## Rb₃VO₈ in I4̄2m
PBEsol+U results
remark: doubtful
harmonic mean of the directional hole effective masses: 4.000 m_0

## Ba₂CdAs₂ in Ibam
r²SCAN+rVV10 results
heat of formation: -1.13 eV atom⁻¹

## cubic Ca₃AsN
the RPA on formation and cohesion (on PBEsol's orbitals) results
ACFDT-RPA formation energy: -1.16 eV atom⁻¹
cohesive energy E_coh from ACFDT-RPA: 3.60 eV atom⁻¹

## AgPS₃ in C2/m
r²SCAN+D4 results
calculated density: 3.33 g/cm^3
energy relative to the most stable decomposition products: 53 meV/atom

## Rb₅Sn₂I₃ in C2
r²SCAN+rVV10 results
heat of formation: -1.12 eV atom⁻¹

## AsTe₂ in C2
r²SCAN+rVV10 results
energy per unit area required to peel a layer from the bulk: 21.2 meV/Å^2

## NpPd₃ in Pm3̄m
DFT (PBE) results
maximum magnetic moment on an individual atom: 3.25 μ_B
volume magnetization μ0M: 0.00 T
absolute DOS spin polarization at EF: 0.0 %
energy advantage of parallel spin alignment over the best alternative arrangement: -25 meV per magnetic atom
expt.: ordered moment = 2 μB (cubic, for Np, sublattice magnetization, constant up to 45 K)

## AlB2-type YB2 in P6/mmm
PET-OMat-S (machine-learned potential) results
volume: 12.1 A^3/atom
expt.: volume = 12.12 Å³/atom (diffraction)